According to r2SCAN, tetragonal Hg16Pb7Se5 (P4/mmm, #123) has a net transport spin polarization along the majority-spin direction of 0.0 %, a lowest plasma frequency ω_p along any direction of 2.11 eV, a largest principal plasma frequency of 4.71 eV, a resistivity × mean free path (ρλ) of 25.3 10⁻¹⁶ Ω m², a product of bulk resistivity and mean free path along the most favourable axis of 19.3 10⁻¹⁶ Ω m² and a product of bulk resistivity and mean free path along the least favourable axis of 67.1 10⁻¹⁶ Ω m².
At the LDA (VWN) level, cubic trilithium antimonide (+3.6% shear strain between [001] and [110]) shows a directionally averaged hole effective mass (harmonic mean) of 0.284 m_e.
At the SevenNet-l3i5 (machine-learned potential) level, ceria (CeO2) (Fm-3m) (at 2 GPa) shows an atomic volume of 13 Å³/atom. Measurements on CeO2 (Fm-3m) at ambient pressure find a volume of 13.19 Å³/atom (295 K, diffraction).
At the linear response in PBEsol level, HfCdBi (P4/nmm) shows a λ of 0.20.
At the r2SCAN+U level, triclinic AgCuVF8 (P-1, #2) shows a J_s of 0.00 T.
At the r2SCAN level, CaZn(CO3)2 (I-42d) shows a shear modulus of elasticity of 27 GPa and a Young's modulus (Y) of 73 GPa.
At the LDA level, a sheet of Sb2SeTe2 (R3m) (2 layers) shows a calculated lowest direct bandgap of 0.421 eV. In experiments on bulk Sb2SeTe2 (alloy, R-3m), the band gap is 0.38 eV (4.2 K, infrared transmission).
At the r2SCAN level, Ti2GaC MAX phase (P63/mmc) shows a room-temperature resistivity of 14 μΩ-cm.
At the HSE06 level, tetragonal KGaH4 (potassium tetrahydrogallate) (I41/amd, #141) shows a calculated E_g^dir of 5.65 eV.
At the r2SCAN level, L12 Ni3Ge (at 4 GPa) (remark: doubtful) shows a λ_ep of 0.116 and a mean free path of electrons at 300 K of 10.46 nm.
At the isotropic Eliashberg theory in PBEsol level, cubic Li2CdTl (Fm-3m, #225) shows an isotropic Eliashberg T_c of 1.1 K.
At the r2SCAN+rVV10 level, monoclinic CaBeB2O5 (C2, #5) shows a theoretical density of 2.89 g/cm3, an E_compound − E_competing phases of 92 meV per atom and an atomization energy per atom of 6.56 eV per atom.
According to HSE06, monoclinic LiAc2TaO6 (P21/c, #14) has a net magnetic moment μ of 0.0 μB per atom.
At the r2SCAN level, CaFe2O4-type BaEr2O4 shows a theoretical density of 8.41 g/cm3 and an E_compound − E_competing phases of -17 meV per atom.
According to HSE06 defect energies in mass action, Nb-doped WSe2 (10^20.65 cm⁻³) grown at 1100 °C with an anion share of 0.6 (remark: in holes, at the solubility limit) has a common logarithm of the doping limit per cubic centimetre of 21.03.
At the r2SCAN level, tetragonal Na2VP2 (P-4m2, #115) shows a net magnetic moment μ of 0.2 μB per atom.
At the r2SCAN+rVV10 level, tetragonal Ce3Ru2B2N3 (I4/mmm, #139) shows a theoretical density of 8.18 g/cm3, an E_compound − E_competing phases of 20 meV per atom, an atomization energy per atom of 6.55 eV per atom and a total DOS at the Fermi energy of 0.78 per eV per atom.
According to r2SCAN, hexagonal WBeB (P-6m2, #187) has an E_compound − E_competing phases of 59 meV per atom and a total DOS at the Fermi energy of 0.25 per eV per atom.
At the r2SCAN+rVV10 level, hexagonal NaI (sodium iodide) (P63/mmc, #194) shows an atomic volume of 40 Å³/atom. When NaI (Fm-3m) is measured, the volume is 33.90 Å³/atom (diffraction).
At the PBEsol level, akimotoite (magnesium metasilicate) (R-3, #148) shows a lowest zone-center optical phonon frequency (negative if imaginary) of 282.5 cm^-1, a Tr(κ_L)/3 at 300 K of 23.81 W/(m·K), a phonon thermal conductivity perpendicular to the c-axis at 300 K of 26.20 W/(m·K), a c-axis lattice thermal conductivity at 300 K of 19.04 W/(m·K) and an average κ_L at 300 K (isotopically pure) of 24.27 W/(m·K). Experiment gives MgSiO3 (enstatite, Pbca) a thermal conductivity of 4.5 W/(m K) (298 K, average of literature measurements, mostly 20-35 C) and a thermal conductivity of 4.34 W/(m K) (293 K).
According to r2SCAN, Ni4BeAl2Si (P1) (no spin) has a formation energy per atom of -0.6 eV per atom.
According to r2SCAN, tetragonal Ti2Ag (I4/mmm, #139) has an average DOS within approximately ±0.2 eV of the Fermi level of 0.590 states/eV per atom, an avg. Fermi velocity v_F of 3.816 10⁵ m/s, a free-carrier plasma energy averaged over all directions of 3.955 eV, an intraband plasma energy for polarisation parallel to the basal plane of 3.668 eV, a c-axis Drude plasma frequency of 4.475 eV and a bulk resistivity × MFP, directional mean of 14.76 10⁻¹⁶ Ω m².
At the rev-vdW-DF2 level, trigonal KMgRhF6 (P312, #149) shows a theoretical density of 3.33 g/cm3 and an E_compound − E_competing phases of 13 meV per atom.
According to r2SCAN+D4, Cu2BrCl (P-4m2) has a net magnetic moment μ of 0.0 μB per atom.
According to r2SCAN+rVV10, rhombohedral TlRh2SbO6 (R-3, #148) has a formation energy per atom of -1.2 eV per atom.
At the r2SCAN+rVV10 level, guanajuatite (dibismuth triselenide) shows a theoretical density of 7.40 g/cm3, an E_compound − E_competing phases of 77 meV per atom and an atomization energy per atom of 3.00 eV per atom. In the lab, Bi2Se3 (R-3m) shows a density of 7.51 g/cm³ (298 K) and a cohesive energy of 2.62 eV per atom (heats of formation).
According to GFN1-xTB (tight binding), α-elemental tin (+1.5% biaxial strain in the (001) plane) has a lowest zone-center optical phonon frequency (negative if imaginary) of 207.2 cm^-1.
At the HSE06 level, cubic SnSe (stannous selenide) (Pm-3m, #221) shows a formation energy per atom of -0.1 eV per atom. When SnSe (Pnma) is measured, the formation enthalpy is -88.6 kJ/mol, or -0.459 eV/atom.
According to HSE06, CsRbAu2H4 (R-3m) has a calculated energy band gap of 4.0 eV.
According to r2SCAN, monoclinic WCo2B3 (P21/m, #11) has a theoretical density of 10.63 g/cm3, an E_compound − E_competing phases of 132 meV per atom, an atomization energy per atom of 6.21 eV per atom and a total DOS at the Fermi energy of 0.35 per eV per atom.
According to r2SCAN+D3, triclinic LaSb3F12 (P1, #1) has a calculated energy band gap of 5.1 eV.
At the r2SCAN+rVV10 level, orthorhombic Th2NiAs2Po4 (Amm2, #38) shows a formation energy per atom of -0.8 eV per atom.